First-principles data

Task: estimate the r2SCAN result for the CdZnSeTe (11-20) surface (R3m) (10.9 Å thick film) (remark: doubtful: it includes the strain energy of another functional's geometry).
Answer: γ_surf 0.34 J/m²

Q: What does HSE06 give for LiAlTiO4 (P4122)?
A: The calculated E_g^dir is 4.74 eV.

Task: estimate the r2SCAN result for Li7DyS5 (P2/m).
Answer: density 2.71 g/cm3 and energy relative to the most stable decomposition products 27 meV atom⁻¹

Task: estimate the PBEsol result for ceria (CeO2) (Fm-3m) (ε_biax = -1% in the (001) plane) (remark: without LO-TO splitting).
Answer: top zone-centre optical mode 452 cm⁻¹
Experiment gives unstrained CeO2 (fluorite, Fm-3m) a highest zone-centre phonon of 465 cm⁻¹.

Q: What does r2SCAN give for RbOsReO8 (I-4)?
A: The magnetic moment is 0.00 μB per atom.

Q: What does r2SCAN give for podlesnoite (BaCa2(CO3)2F2)?
A: The density is 3.63 g/cm3, the energy relative to the most stable decomposition products is -1 meV atom⁻¹ and the cohesive energy of the solid is 5.96 eV atom⁻¹.
In the lab, it shows a density of 3.62 g/cm³ (podlesnoite).

Q: What does r2SCAN give for CaC2-I (pressure: 15 GPa)?
A: The calculated lowest direct band-gap energy E_dir is 2.215 eV.

Task: estimate the PBE result for NaInTe2 (I4/mcm).
Answer: wavenumber of the lowest-lying optical phonon at the Brillouin zone centre (negative if imaginary) 33.23 cm⁻¹